At the DFT-HSE06 level, MgCu2SiS4 (space group Pmn21) shows a volume of 19.0 Å³/atom. As measured, MgCu2SiS4 (Pmn21) has a volume of 18.83 Å³/atom (293 K, diffraction). At the DFT-r2SCAN level, trigonal Fe2 Rh3 (space group P-3m1) shows an electrons per atom (filled shells, Fe 3d) of 6.5, a band centre from the Fermi level (filled shells, Fe 3d) of -3.56 eV, an electrons per atom (filled shells, Rh 4d) of 8.3 and a band centre from the Fermi level (filled shells, Rh 4d) of -2.86 eV. According to DFT-r2SCAN, monoclinic Ge2 N1 Ni2 Sr2 (space group C2/m) has a shear modulus of 27.2 GPa, a Young's modulus of 71.1 GPa, a Poisson ratio of 0.31, a density of 5.58 g/cm³, a hydrostatic bulk modulus of 57.9 GPa and a universal anisotropy index of 1.1. At the DFT-HSE06 level, NaMn7O12 (space group Im-3) shows a calculated gap of one spin of 4.27 eV. According to r²SCAN+U, elpasolite Cs2KFeF6 has a volume of 18.5 Å³/atom. According to PET-OMat-S (machine-learned potential), tetragonal As2 Ba2 Mn1 O2 Zn2 (space group I4/mmm) (biaxial ε∥ = -1%, (001) plane) has a lowest optical phonon at the zone centre (negative if imaginary) of 53.68 cm⁻¹. At the r²SCAN+rVV10 level, HgCdS2 (space group P-4m2) shows a mean Bader charge (Hg) of 0.59 e, a mean Bader charge (Cd) of 0.93 e and a mean Bader charge (S) of -0.76 e. At the DFT-HSE06 level, rhombohedral Ag3 Fr1 K2 P2 (space group R-3m) shows a calculated band gap of 1.59 eV. According to DFT-r2SCAN, monoclinic La1 O8 Rb1 Te2 (space group C2/c) has an electrons per atom (filled shells, Rb 4p) of 6.0, a band centre from the valence band top (filled shells, Rb 4p) of -8.15 eV, an electrons per atom (filled shells, La 5d) of 1.1, a band centre from the valence band top (filled shells, La 5d) of -2.65 eV, an electrons per atom (filled shells, La 4f) of 0.2 and a band centre from the valence band top (filled shells, La 4f) of -1.60 eV. At the r²SCAN+U level, monoclinic Ni1 O4 V1 (space group C2/m) shows a rms displacement at 298 K (Ni, a) of 0.060 Å, a rms displacement at 298 K (Ni, b) of 0.056 Å, a rms displacement at 298 K (Ni, c) of 0.072 Å, a rms displacement at 298 K (V, a) of 0.058 Å, a rms displacement at 298 K (V, b) of 0.064 Å and a rms displacement at 298 K (V, c) of 0.073 Å. At the r²SCAN+rVV10 with HSE06 band edges level, R-3m RbLuSe2(0001)/I4/mmm Ba2HfS4(001) shows a valence offset (film less substrate) of 1.81 eV and a conduction offset (film less substrate) of 2.84 eV. At the r²SCAN+U level, orthorhombic Ba2 Cu1 O3 (space group Immm) shows a calculated band gap of 1.46 eV. At the DFT-r2SCAN level, orthorhombic In1 Rh2 Si1 (space group Pmmn) shows a plasma frequency of 4.63 eV, a rms Fermi velocity of 6.74 ×10⁵ m/s, a resistivity times mean free path of 16.5 ×10⁻¹⁶ Ω m², a lowest plasma frequency of 3.61 eV, a highest plasma frequency of 5.18 eV and a resistivity times mean free path along best axis of 12.4 ×10⁻¹⁶ Ω m². According to DFT-r2SCAN, tetragonal Al2 S1 Si1 (space group I-42d) (+1% [100] uniaxial strain) has a volume of 21.6 Å³/atom. According to r²SCAN+rVV10, C2H9N9O (space group P-1) has a hole mass (at 2° from [1−10]) of 7.7 m_e. At the DFT-r2SCAN level, Al_Ni in orthorhombic B2 Nb1 Ni1 (space group Pnma) (25% Al-doped) shows a lattice constant a of 6.127 Å, a lattice constant b of 3.107 Å, a lattice constant c of 8.199 Å, a mean distance from the doped site to its 5 nearest neighbours of 2.197 Å and a change in volume per atom of 2.088 %. At the r²SCAN + SOC level, hexagonal Fe1 Ge1 Ti1 (space group P-62m) shows an orbital moments (spins along [120], Ti) of 0.000 μB. At the DFT-r2SCAN level, the (110) surface of tetragonal Ca3 Ga2 O12 Te2 (space group I-42d) shows a surface energy of 1.41 J/m2. At the r²SCAN+rVV10 with HSE06 band edges level, interstitial H in BaCa5Te6 (space group C2/m) shows a transition level above valence band (+1/-1) of 1.06 eV and a transition level below conduction band (+1/-1) of 1.20 eV. At the r²SCAN+rVV10 with HSE06 band edges level, the Fm-3m Au(100)/R-3m GaGeTe(0001) interface (remark: this method failed a lab check: a barrier's change between two metals on one substrate) shows an electron barrier of 0.405 eV and a hole barrier of 0.399 eV. At the r²SCAN+rVV10 with HSE06 band edges level, Te_i in sphalerite ZnTe (at the defect's most favorable μ limit) shows a formation energy with Fermi level at valence band top (charge +2) of 2.43 eV, a formation energy with Fermi level at valence band top (charge +1) of 2.20 eV, a formation energy with Fermi level at valence band top (charge 0) of 2.58 eV, a formation energy with Fermi level at valence band top (charge -1) of 5.57 eV and a formation energy with Fermi level at valence band top (charge -2) of 8.09 eV. According to r²SCAN+rVV10 with HSE06 band edges, Br_Se in monoclinic Al2 Se3 (space group Cc) (4a site at x = 0.14, y = 0.42, z = 0.36, growth conditions giving the lowest defect formation energy) has a formation energy with Fermi level at valence band top (charge +1) of -1.10 eV, a formation energy with Fermi level at valence band top (charge 0) of 1.34 eV and a formation energy with Fermi level at valence band top (charge -1) of 3.45 eV. According to DFT-HSE06, Al4CN2O (space group I-42m) has a calculated widest gap near the Fermi level of 3.018 eV and a calculated gap between filled and empty levels of 3.018 eV. At the DFT (LDA) level, MgHgS2 (space group Cm) (+2% biaxial strain in the (001) plane) shows an energy relative to the unstrained cell of 3.345 meV/atom and a mean in-plane stress, positive in tension of 1.145 GPa. According to DFT-r2SCAN, tetragonal Ge1 Pt3 Si4 Y2 (space group P-4m2) has a field gradient Vzz (Y) of -2.57 ×10²¹ V/m², a field gradient's asymmetry (Y) of 0.78, a field gradient Vzz (Ge) of -14.7 ×10²¹ V/m², a field gradient's asymmetry (Ge) of 0.00, a quadrupole coupling size (Ge) of 69.7 MHz and a highest NQR line (Ge) of 11.6 MHz. According to DFT-r2SCAN, Ga_Ti in n = 2 Ruddlesden–Popper Sr3Ti2O7 (1 out of 8) (remark: doubtful: the moment doesn't fit the electron count, so bands are partly filled on this k-mesh) has a net spin moment of the cell of 0.811 μB and a largest spin moment on one atom of 0.104 μB. At the vdW-DF-cx level, cubic Au1 In8 Ni3 (space group Pm-3m) (remark: doubtful) shows an energy of mixing from AuIn2 and NiIn2 in the Fm-3m structure of 9.111 meV/atom. At the HSE06+BSE level, Y3ScO6 (space group R-3) (+3% uniaxial strain along [0001]) shows a refractive index at 589 nm with excitons of 2.059. According to r²SCAN+rVV10, neutral Vac_S in monoclinic Bi3 La1 S6 (space group P21/m) (2e site (0.58, 0.25, 0.41), under S-rich conditions) has a unrelaxed formation energy of 2.32 eV and a change of net moment of 0.0 μB. At the r²SCAN+U level, triclinic Ba1 C2 Cu1 O6 (space group P-1) shows a Neel temperature of 3.8 K, a mean field temperature of 8.8 K, a Curie Weiss temperature of -6.9 K, a magnon bandwidth of 5.1 meV, a fastest magnon speed of 2.9 km/s and a slowest magnon speed of 0.54 km/s. At the r²SCAN+rVV10 level, monoclinic C22H18Br2N2O8 (space group C2/m) shows a field gradient Vzz (N) of 2.79 ×10²¹ V/m², a field gradient's asymmetry (N) of 0.74, a quadrupole coupling size (N) of 1.38 MHz, a highest NQR line (N) of 1.29 MHz, a field gradient Vzz (Br) of 74.4 ×10²¹ V/m² and a field gradient's asymmetry (Br) of 0.06. According to DFT-r2SCAN, orthorhombic Ir1 V1 (space group Cmcm) has a bulk modulus of 294 GPa.